Calculated properties

Cu2O4Ra (space group P4/mnc, #128) was studied in r²SCAN+U, where its a-axis lattice thermal conductivity κ_lat at 300 K (r2SCAN+U, phonon BTE) equals 3.17 W/(m·K), its r2SCAN+U phonon thermal conductivity in the b direction at 300 K from the Boltzmann transport equation equals 3.17 W/(m·K), its phonon thermal conductivity in the c direction at 300 K from the BTE with r2SCAN+U force constants equals 34.24 W/(m·K), its r2SCAN+U Boltzmann-transport lattice thermal conductivity κ_l along the highest-κ direction at 300 K equals 34.24 W/(m·K), its r2SCAN+U BTE phonon MFP at 50% thermal conductivity accumulation at 300 K equals 28.1 nm and its r2SCAN+U BTE mean phonon thermal conductivity at 300 K neglecting phonon-isotope scattering equals 13.89 W/(m·K).

Within r²SCAN shifted to the HSE06 gap, Ba4MoO12Pu3 (space group Im-3m, #229) is found to have a refractive index in the long-wavelength limit of 2.38, a clamped-ion dielectric permittivity ε(∞) of 5.64, a RI at 589 nm of 1.91, a direct optical absorption onset E_onset at 1 μm⁻¹ of 1.67 eV, a theoretical offset of the absorption onset above the band gap of 0.22 eV and a direct optical absorption onset E_onset at 10 μm⁻¹ of 1.90 eV.

Within Boltzmann equation in r²SCAN+rVV10, with S's mass set to 79, SSeW (space group P-3m1, #164) (temperature: 300, mass of: S, mass: 79.0) is found to have a r2SCAN Boltzmann-transport lattice thermal conductivity κ_lat at 300 K, averaged over x, y and z, with the mass of one element artificially changed of 41.06 W/(m·K), a maximum directional κ_L at 300 K from the r2SCAN phonon Boltzmann transport equation with one element's mass modified of 60.86 W/(m·K), a smallest principal component of the lattice thermal conductivity tensor at 300 K from the Boltzmann transport equation with r²SCAN and a modified mass for one element of 1.45 W/(m·K), a lattice thermal conductivity anisotropy κ_max/κ_min at 300 K with one element's mass changed (BTE, r2SCAN) of 42.12, an isotopically pure average lattice thermal conductivity at 300 K (r2SCAN, BTE, one element's mass changed) of 43.71 W/(m·K) and an average frequency-normalised phonon broadening at 300 K from Boltzmann transport in r2SCAN with a modified mass for one element of 0.20 %.

Cl3O10Se2Sm5 (space group C2/m, #12) was studied in r2SCAN, where its minimum selenium–oxygen bond distance d_min equals 1.66 Å, its minimum samarium–oxygen bond distance d_min equals 2.26 Å and its minimum samarium–chlorine bond distance d_min equals 2.89 Å.

A neutral C vacancy (next to 4 Ti and 2 W) in WTiC2 (space group Pmm2) (32-atom cell) was studied in r2SCAN, where its avg. 1NN radial relaxation around the defect (+ outward, − inward) equals 0.086 Å and its maximum atomic displacement in the host lattice equals 0.106 Å.

Within r2SCAN, GdPtSb (space group F-43m, #216) is found to have an AFM–PM transition temperature T_N of 9.4 K, a mean-field estimate of the ordering temperature of 13 K, a Θ_CW of -31 K, a magnon energy bandwidth of 1.5 meV, a speed of the fastest magnons of 0.85 km s⁻¹ and a lowest spin-wave speed c_min of 0.66 km s⁻¹.

Within r²SCAN+rVV10, Fm-3m Al(110) on Imma Ca3GeO(121) (remark: this method failed a lab check: work of separation) is found to have a work of separation W_sep of 1.10 J/m².

C20H30N2O6P2 (space group P-1) was studied in r²SCAN+rVV10, where its theoretical min. direct gap equals 3.62 eV.

Within r2SCAN, GaRu2Sn (space group Fm-3m, #225) is found to have a volume of 15.0 Å3/atom.

Na at the Al position (site 1 of 2) in Al4O7Sr (space group C2/c, #15) (1/8 substitution) was studied in DD-r²SCANH, where its theoretical ε(lowest unoccupied) − ε(highest occupied) equals 5.010 eV, its net spin magnetization integrated over the cell equals 2 μB and its max. atomic spin moment m_s equals 0.781 μB.

Within r²SCAN+rVV10, Ba2CaLaSe4 (space group P2/m, #10) is found to have an elastic shear modulus of 29.5 GPa, a tensile modulus of 74.3 GPa, a Poisson ratio (ν) of 0.26, a theoretical density of 5.15 g/cm³, an inverse volume compressibility of 51.5 GPa and a universal elastic anisotropy index of 1.4.

Within r²SCAN+rVV10 with HSE06 band edges, Mg vacancy in AgMg2InTe4 (space group I-42m) (remark: further charges may be stable) is found to have a double acceptor level (-1/-2) above E_v of 0.96 eV and a double acceptor level (-1/-2) below E_c of 1.10 eV.

Cl8Cu3Pd (space group C2/m, #12) was studied in r²SCAN+rVV10 shifted to the HSE06 gap, where its principal refractive index at 589 nm (axis close to the bc-plane normal) equals 1.78, its refractive index at 589 nm at 3° to the c axis equals 2.22 and its refractive index at 589 nm for light polarized along b equals 2.49.

A F-site vacancy in F5HfRb (space group Cmce, #64) (16g position, fractional coordinates 0.14, 0.21, 0.29, growth environment where the defect forms most readily) was studied in r²SCAN with HSE06 band edges, where its formation energy at the VBM for charge state +1 equals -6.35 eV, its formation energy at the VBM for charge state 0 equals 0.52 eV and its formation energy at the VBM for charge state -1 equals 9.27 eV.

Within r²SCAN+U, MnO3Ti (space group R3c, #161) is found to have a largest atom-resolved magnetic moment of 4.16 μB, a saturation magnetization of 0.00 T and a min(E_non-FM) − E_FM of -22 meV per magnetic atom. Experimentally, it has an ordered moment of 3.9 μB (for Mn, at 2 K, by neutron diffraction).

Fe3PdSb8 (space group P2/m) was studied in r2SCAN, where its electronic density of states at the Fermi level N(E_F) equals 0.18 per eV per atom.